Simulation summary

When LiHgSCl in R3m, no. 160 is calculated with r2SCAN+rVV10, the energy separation ΔE to the next valence band is 0.00 eV.

We ran r2SCAN+rVV10 on Ni3AgN in Pm-3m, no. 221 (+1.5% biaxial strain in the (001) plane) and found that its magnetization M is 0.25 μB per atom.

When TiWFeCoZnAs3 in R3m (temperature: 300) is calculated with Boltzmann equation in PET-MAD, on a structure that the potential relaxed and DFT didn't, the proportion of lattice thermal conductivity due to interband phonon tunnelling at 300 K (Boltzmann transport, machine-learned interatomic potential) is 1.37 %, the fraction of the scattering of heat-carrying phonons arising from four-phonon (4ph) processes at 300 K in a Boltzmann transport calculation with a machine learning interatomic potential (MLIP) is 3.9 %, the Λ at κ_cum/κ_L = 0.5 (MLP-based phonon BTE, 300 K) is 61.2 nm, the phonon thermal conductivity along a at 300 K from the BTE with MLIP force constants is 9.54 W/mK, the MLIP-based phonon thermal conductivity in the b direction at 300 K from Boltzmann transport theory is 9.54 W/mK and the c-axis κ_lat at 300 K from Boltzmann transport with a machine-learned force field is 4.65 W/mK.

Experiment gives Ga2O3 (alpha (corundum, rhombohedral), R-3c) an electron mass of 0.316 m_e (film, along c, infrared ellipsometry). When alpha-Ga2O3 in R-3c (-1.2% biaxial strain in the (10-10) plane) is calculated with DFT (r2SCAN), the CBM effective mass is 0.25 m₀.

When YScMg2Pd4 in R-3m, no. 166 is calculated with DFT (r2SCAN), the incompressibility is 100 GPa.

We ran DFT (r2SCAN) on Pt2AlO6 in Pnnm, no. 58 and found that its d_NN(Al–O) is 1.88 Å and its d_NN(Pt–O) is 1.99 Å.

We ran r2SCAN shifted to the HSE06 gap on Ba2MgGa2P4 in C2/m, no. 12 and found that its refractive index along the b axis at 589 nm is 3.37, its refractive index n for 589 nm light polarised at 9° to the c axis is 3.58 and its principal refractive index at 589 nm (axis close to the bc-plane normal) is 3.74.

We ran r2SCAN+rVV10 on P6/mmm SrAg5(11-21) on R-3c Al2O3(01-12) and found that its shortest interatomic distance across the interface is 2.42 Å and its interfacial dipole shift is -0.09 eV.